According to r2SCAN+rVV10, Sc(OH)Br2·5H2O [P-1] has a mean atomic volume of 11.2 Å³ per atom. When Sc(OH)Br2·5H2O (P-1) is measured, the volume is 11.71 Å³/atom (293 K, diffraction).
At the r²SCAN level, MoCr2B4 [Immm] shows a mean atomic volume of 8.7 Å³ per atom.
At the GGA-PBEsol level, U3Hf5C8 [C2/m] shows a mean atomic volume of 13.2 Å³ per atom.
At the r²SCAN level, Ca2MoWO8 [I-4] (m/n superlattice, m = 1, n = 1) shows a mean atomic volume of 13.1 Å³ per atom.
According to r²SCAN, SrCa2Ag4 [Immm] has a mean atomic volume of 26.8 Å³ per atom.
According to r2SCAN+U, BaCo(SO4)2 [P-3] has a mean atomic volume of 13.4 Å³ per atom.
According to r²SCAN, LaYSc2S4 [P2/m] has a mean atomic volume of 20.4 Å³ per atom.
At the r²SCAN level, NiSi3P4 [I-42m] shows a mean atomic volume of 17.3 Å³ per atom. Experiment gives it a volume of 17.22 Å³/atom (diffraction).
According to r²SCAN, Mn3Pt [I4/mmm] has a mean atomic volume of 14.6 Å³ per atom. As measured, Mn3Pt (Pm-3m) has a volume of 14.08 Å³/atom (diffraction).
At the GGA-PBEsol level, InCoGaF6 [C2] shows a mean atomic volume of 15.8 Å³ per atom.
At the r²SCAN level, ScHf5Zr6 [Cmmm] shows a mean atomic volume of 23.0 Å³ per atom.
At the HSE level, Ca7MgGe16O40 [P1] shows a mean atomic volume of 11.3 Å³ per atom.
At the r²SCAN level, Ca3Pd3Ge [Cmcm] shows a mean atomic volume of 22.1 Å³ per atom.
According to HSE, K3Mn2O8 [R3m] has a mean atomic volume of 16.2 Å³ per atom.
According to HSE, BaPb5 [P6/mmm] has a mean atomic volume of 33.2 Å³ per atom.
At the r2SCANh level, Cd2BeO3 [Cmc21] shows a mean atomic volume of 11.9 Å³ per atom.